Simulation summary

crystal  space group  system  method  remark  phonon-limited basal-plane resistivity at 300 K [μΩ-cm]  c-axis resistivity due to electron-phonon scattering at 300 K [μΩ-cm]  electron-phonon mass enhancement parameter λ  conduction-electron mean free path at 300 K [nm]  measured
hexagonal hafnium monosulfide  P63/mmc  cell parameters taken from TiS  r²SCAN  -  27.36  25.33  0.594  6.372  -
NiB  I41/amd  -  r²SCAN  -  28.68  44.09  0.649  3.672  NiB (Cmcm): resistivity 50 μΩ cm (295 K)
hexagonal Ag5In  P-62m  -  r²SCAN  -  5.233  3.448  0.213  26.06  -
tetragonal ScAlSi  I41md  -  r²SCAN  doubtful  35.35  36.41  0.113  19.32  -
TiCuGe  P4/nmm  -  r²SCAN  -  14.87  14.40  0.229  9.522  -
tetragonal HfNbSn  I4mm  -  r²SCAN  -  77.01  50.77  0.620  2.570  -
trigonal HfNb3CN3  P3m1  cell parameters taken from HfZr3CN3  r²SCAN  -  77.81  47.84  0.631  3.257  -
hexagonal Ti2S  P63/mmc  -  r²SCAN  doubtful  93.47  103.0  0.323  3.512  Ti2S (Pnnm): resistivity 300 μΩ cm (293 K)
Mo2RuAl9  P312  -  r²SCAN  -  58.04  64.57  0.716  4.082  -